formula  symmetry  functional  heat of formation [eV atom⁻¹]  experiment
hexagonal Zr3Ti3Sn2P  P-62m, No. 189  PBEsol  -0.83  -
orthorhombic Pr3IrO7  Cmcm, No. 63  r²SCAN  -2.76  -
monoclinic K2CO3  P21/c, No. 14  r²SCAN  -1.91  formation enthalpy = -1150 kJ/mol, or -1.986 eV/atom (298 K)
rhombohedral ZnGaPS  R3m, No. 160  r²SCAN  -0.73  -
Co2FeAl  Fm-3m  r²SCAN  -0.39  Co2FeAl (alloy, Pm-3m): formation enthalpy = -90 kJ/mol (298 K, high-temperature direct synthesis calorimetry)
tetragonal CoNi4Ag3  P4mm, No. 99  PBEsol  0.21  -
KCdSbCl6  P312  PET-OMAD-S (machine-learned potential)  -1.23  -
orthorhombic LaLuO3  Pnma, No. 62  r²SCAN  -3.78  -